r²SCAN run on rhombohedral Ca2Pt3O8 [R-3m, No. 166] finished: V/N = 13.2 Å^3/atom; vs observed: volume 13.13 Å³/atom (diffraction)
r2SCAN+U run on Mn5CrO8 [C2/m], at 300 K finished: intragranular κ_lat along the a axis (grain size 100 nm) = 6.9 W m⁻¹ K⁻¹, b-axis κph within one 100 nm crystallite = 8.0 W m⁻¹ K⁻¹, phonon thermal conductivity in the c direction inside one 100 nm grain = 8.4 W m⁻¹ K⁻¹
GGA-PBEsol run on rhombohedral Mg2Zn3S3Te2 [R3m, No. 160], -1% uniaxial strain along [1-100] finished: E_strain = 0.485 meV/atom, axial stress under uniaxial loading (tensile positive) = -0.646 GPa
optB88-vdW run on cubic Cu3IrCd8 [Pm-3m, No. 221] finished: V/N = 20.3 Å^3/atom
HSE run on InCl3 [C2/m] finished: calculated Eg (direct) = 4.97 eV, calculated fundamental gap including spin–orbit effects = 4.92 eV
r2SCAN+rVV10 run on (010) orthorhombic Sc3Ir2Co surface [Cmmm, No. 65], 6.7 Å film finished: near-Fermi-level density of states (DOS, window half-width ≈ 0.2 eV) = 0.696 states/eV per atom, DOS spin polarization near EF = -25.46 %, largest atomic spin magnetic moment = 1.564 μ_B
r²SCAN run on rhombohedral GaMo4Se8 [R3m, No. 160] finished: Ga-site Vzz = 0.60 ×10²¹ V/m², quadrupole asymmetry parameter for gallium = 0.00, magnitude of CQ(Ga) = 2.50 MHz, highest ν_NQR(Ga) = 1.25 MHz
r²SCAN run on orthorhombic ordered Mg2.5Zn0.5N2 [Pmmn, No. 59], at 600 K finished: median MFP of heat-carrying phonons = 14 nm, median vg (heat carriers) = 4.0 km/s, thermal-conductivity-weighted median phonon lifetime = 3.0 ps
r²SCAN run on hexagonal LaRhPb [P-62m, No. 189] finished: mean atoms-in-molecules (AIM) charge on La = 1.41 e, mean atoms-in-molecules (AIM) charge on Rh = -1.11 e, mean atoms-in-molecules (AIM) charge on Pb = -0.31 e
r²SCAN run on hexagonal CaMnGe3 [P63/mmc, No. 194] finished: avg. Im ε_inter for λ from 800 to 2500 nm = 24
r²SCAN run on rhombohedral TaV2W2 [R-3m, No. 166] finished: interband contribution to ε2 at 3 eV = 18, interband contribution to ε2 at 5 eV = 21
LDA run on Fe5Ni2 [C2/m] finished: net magnetic moment μ = 1.94 μ_B/atom
r2SCAN+rVV10 run on a-Hf-Al-O-N (cation ratio Hf:Al = 57:43, N/(N+O) = 0.18) (remark: a learned potential made the glass; this method failed its lab check; its conductivities tend to be low) finished: Allen-Feldman thermal conductivity at 600 K = 0.993 W m⁻¹ K⁻¹
r2SCAN+rVV10 run on C10H11FeN4O3S [P-1] finished: energy above the hull (EAH) = 310 meV/atom, E_coh per atom = 4.78 eV atom⁻¹, crystallographic density Dx = 1.73 g/cc
r²SCAN run on Ac2O2S [P-3m1] finished: energy above the hull (EAH) = 0.0 meV/atom, E_coh per atom = 6.55 eV atom⁻¹, crystallographic density Dx = 7.77 g/cc, spin-orbit-corrected formation energy per atom = -3.408 eV atom⁻¹
r2SCAN+rVV10 shifted to the HSE06 gap run on triclinic AgIBr [P-1, No. 2] finished: calculated blueshift of the absorption onset from the bandgap = 0.17 eV, direct absorption edge (α = 10 μm⁻¹) = 1.81 eV, theoretical maximum power conversion efficiency of a 0.5 μm thick solar cell from direct absorption = 24.3 %
r²SCAN run on Aurivillius-phase BaBi2Nb2O9 finished: threshold energy for strong absorption (10 per micrometer) = 3.550 eV, R(589 nm) = 19.62 %, refractive index at 589 nm = 2.590, extinction coefficient κ (λ = 589 nm) = 0.000, refractive index at 193 nm = 1.826, extinction coefficient κ (λ = 193 nm) = 1.669
r2SCAN+rVV10 with HSE06 band edges run on P21/m HfSe3 (001) on Cmce LaOS (201) finished: valence band lineup (HfSe3 measured from LaOS) = -0.64 eV, conduction band lineup (HfSe3 measured from LaOS) = -2.33 eV
r²SCAN run on Sc3Cu4Si4 [Immm], (121) surface finished: surface energy = 1.53 J m⁻²
r²SCAN run on tetragonal SrRhPdSn2 [P4/nmm, No. 129] finished: L* = 82, CIELAB a* = 2, yellowness (b*) = 10, C* = 11
r²SCAN run on LaSc6GaN8 [C2/m] finished: V/N = 12.2 Å^3/atom
BLYP run on AgIO3 [Pca21] finished: E_form = -0.23 eV atom⁻¹; vs observed: formation enthalpy -171.1 kJ/mol (298 K)
r²SCAN run on monoclinic Sr8Pt2In [C2/m, No. 12] finished: nearest-neighbour bond length d(Sr–Pt) = 3.15 Å, nearest-neighbour bond length d(Sr–In) = 3.51 Å
r2SCAN+rVV10 run on orthorhombic KH2Br [Pmmn, No. 59] finished: electron effective mass along the a axis = 0.50 mₑ, me*[010] = 0.56 mₑ, electron effective mass along c = 0.67 mₑ
r2SCAN+rVV10 run on monoclinic C4H12N2O13Si6 [C2/c, No. 15] finished: mean atoms-in-molecules (AIM) charge on N = -1.15 e, mean atoms-in-molecules (AIM) charge on H = 0.22 e, mean atoms-in-molecules (AIM) charge on Si = 3.35 e, mean atoms-in-molecules (AIM) charge on C = 0.30 e, mean atoms-in-molecules (AIM) charge on O = -1.67 e
r²SCAN run on hexagonal RbCr3S3 [P63/m, No. 176] finished: energy above the hull (EAH) = 0.0 meV/atom, E_coh per atom = 3.86 eV atom⁻¹, crystallographic density Dx = 3.64 g/cc
r²SCAN run on double perovskite Ba2CaReO6 [Fm-3m, No. 225] finished: average Bader volume of Ba = 22.9 Å^3, average Bader volume of Ca = 10.7 Å^3, average Bader volume of Re = 9.1 Å^3, average Bader volume of O = 13.5 Å^3
HSE run on monoclinic Rb2CdAsH [P21/m, No. 11] finished: calculated band gap = 2.08 eV
r²SCAN run on orthorhombic Y3Zn11 [Immm, No. 71] finished: rms Fermi velocity = 0.54 ×10⁶ m/s, Allen–Dynes logarithmically averaged phonon energy = 12 meV, Allen–Dynes root-mean-square phonon frequency ω2 = 15 meV, λ⟨(ħω)²⟩ = 96 meV², phonon energy ħω where cumulative λ(ω) reaches λ/2 = 12 meV, energy of the highest-frequency phonon mode = 30 meV
r2SCAN+rVV10 run on Pnma GaO2H (100) grown on P2/c YTaO4 (010) finished: ideal work of separation = 0.82 J m⁻², d_min (film–substrate) = 1.62 Å, interface dipole barrier = -0.80 eV
r²SCAN run on cubic ScMnPdPt [F-43m, No. 216] finished: reflectance dip wavelength = 400 nm, R at the reflectance dip = 33 %
r2SCAN + spin-orbit coupling run on monoclinic K2Al2O3F2 [C2/m, No. 12] finished: band gap Eg including spin-orbit coupling (r2SCAN) = 4.80 eV